Na incorporated on the Cd sublattice in CdGaNO [Pca2_1, orthorhombic] was studied in the study of a defect in DD-RSH-CAM (with r²SCAN's lattice and size correction), where its depth of the deepest CTL from the closest band edge (DD-RSH-CAM functional) equals 0.66 eV.
Within r2SCAN meta-GGA, Ta2Mo4C3N3 [Imm2] is found to have an elastic shear modulus of 264 GPa and a tensile modulus of 638 GPa.
CsFeUSe3 [Cmcm] was studied in r²SCAN+rVV10, where its closest Fe–Se contact distance equals 2.45 Å, its closest U–Se contact distance equals 2.84 Å and its closest Cs–Se contact distance equals 3.54 Å.
Within r²SCAN+SOC, mobile holes (h⁺) in AgCs2NbS4 [Fddd, orthorhombic] is found to have a Seebeck coefficient S at T = 900 K and doping concentration 1e+18 cm⁻³ of 790 μV/K, a Seebeck coefficient S at T = 900 K and doping concentration 1e+19 cm⁻³ of 591 μV/K, a Seebeck coefficient S at T = 900 K and doping concentration 1e+20 cm⁻³ of 393 μV/K and a Seebeck coefficient S at T = 900 K and doping concentration 1e+21 cm⁻³ of 196 μV/K.
N3Nb4Ti2 [Cm, monoclinic] was studied in HSE06 hybrid DFT, where its calculated VBM–CBM gap equals 0.00 eV.
F7Tl3V2 [I4/mmm, tetragonal] was studied in r²SCAN+U, where its total magnetic moment per atom equals 0.00 Bohr magnetons per atom.
Within r2SCAN meta-GGA, Au10BaBi [Pmmm, orthorhombic] is found to have a calculated VBM–CBM gap of 0.00 eV.
The (111) surface of Ti2ZnIn [P4/mmm] was studied in DFT (PBEsol), where its γ_surf equals 1.65 J m-2.
Within HSE06 hybrid DFT, Sb incorporated on the Cd sublattice in AgCdCuS4Si [I-4, tetragonal] (1/4 substitution) (remark: doubtful: it includes the strain energy of another functional's geometry) is found to have a substitutional energy of 2.73 eV.
Within r²SCAN+rVV10, a (021)-oriented Cu2SiTe3 surface [Cc, monoclinic] (top layer half a plane of Te, then Cu, Te and Si) is found to have a WF of 4.49 eV.
Within r²SCAN+SOC, K3H2Br [P-3m1] is found to have a spin splitting ΔE_VB of 0.00 meV, a valence-band spin-splitting constant of 0.00 eV Å, a magnitude of the conduction-band spin splitting of 0.00 meV and a spin-splitting parameter α of the conduction band of 0.00 eV Å.
Within r2SCAN meta-GGA, MoRu3 [I4/mmm, tetragonal] is found to have a density of states within about 0.2 eV of the Fermi energy of 0.852 states/eV per atom, a mean carrier speed at the Fermi energy of 5.186 10⁵ m/s, a Drude ħω_p (rms average over x, y and z) of 7.351 eV, a bare in-plane plasma frequency ω_p,ab of 7.164 eV, a bare c-axis plasma frequency ω_p,c of 7.712 eV and a ρ_0λ averaged over transport directions of 5.923 10⁻¹⁶ Ω m².
Within DFT-LDA, AlGaPSb [Cc] is found to have a hole effective mass (harmonic mean over directions) of 0.200 m_e, a Hill shear modulus of 41.91 GPa, an aggregate Young's modulus Y (VRH) of 105.0 GPa, a maximum zone-centre vibrational frequency of the computational cell of 431.7 cm⁻¹, a Poisson's ratio (Voigt–Reuss–Hill average) of 0.253 and a hardness (Vickers, empirical estimate) of 6.328 GPa.
Within r²SCAN0, chalcopyrite InLiS2 is found to have a calculated smallest direct gap of 4.223 eV. In the lab, InLiS2 (orthorhombic wurtzite-type (beta-NaFeO2 type), Pna21) shows a band gap of 3.57 eV (single crystal, 300 K, optical absorption edge).
CsNiO2 [C2/c, monoclinic] was studied in r²SCAN+U, where its closest Ni–O contact distance equals 1.78 Å and its closest Cs–O contact distance equals 2.96 Å.
The (010) surface of Rb2U2O7 [P21/c] (ending in 2 O over RbUO) was studied in r2SCAN meta-GGA, where its γ_surf equals 0.50 J m-2.
Co4Mn3Si [I4/mmm, tetragonal] was studied in r²SCAN, harmonic, where its phonon cutoff frequency from r2SCAN equals 357 cm⁻¹, its r2SCAN frequency of the softest cell-doubling mode (imaginary shown as negative) equals 125 cm⁻¹, its ratio of the frequencies just above and just below the lowest phonon gap in r2SCAN (1 for a gapless spectrum) equals 1 and its volumetric heat capacity at 298 K in the harmonic approximation (r2SCAN) equals 3.277 MJ/(m³·K).
CsTl3Cl4 [Cmmm] was studied in r²SCAN shifted to the HSE06 gap+SOC, where its a-axis refractive index at 589 nm equals 2.03, its b-axis refractive index at 589 nm equals 2.04 and its c-axis refractive index at 589 nm equals 2.04.
Ga2In2NSb3 [P3m1, trigonal] was studied in DFT (PBEsol) (remark: without LO-TO splitting), where its top zone-centre optical mode equals 500 cm⁻¹.
Within r²SCAN+rVV10, HgMg2Te3 [Cc, monoclinic] (for T = 300 K) is found to have a lattice thermal conductivity κ_L in the a direction of 1.2 W/m·K, a κ_L along b of 1.0 W/m·K and a lattice thermal conductivity κ_l in the c direction of 1.2 W/m·K.
CuO6Sr2Te [I4/mmm, tetragonal] was studied in HSE06 hybrid DFT, where its volume equals 12.6 Å³/atom. In the lab, CuO6Sr2Te (I4/m) shows a volume of 12.49 Å³/atom (diffraction).
V5IrPt4 [P4/mmm] was studied in r2SCAN meta-GGA, where its DOS(E_F) equals 0.64 per eV per atom.
amorphous hafnium scandium lanthanum oxide (Sc/(Hf+Sc+La) = 0.32, La/(Hf+Sc+La) = 0.05) was studied in r²SCAN with HSE06's shift (remark: a learned potential made the glass), where its calculated Tauc band gap equals 5.497 eV and its refractive index n at λ = 633 nm equals 2.088.
Within DFT (PBEsol), SnTa3 [Pm-3n, cubic] ((001)-plane biaxial strain: -1.2%) is found to have a density of states within about 0.2 eV of the Fermi energy of 1.157 states/eV per atom, an E(ε) − E(0) of 4.576 meV per atom and a half-trace of the in-plane stress tensor (compression negative) of -4.005 GPa.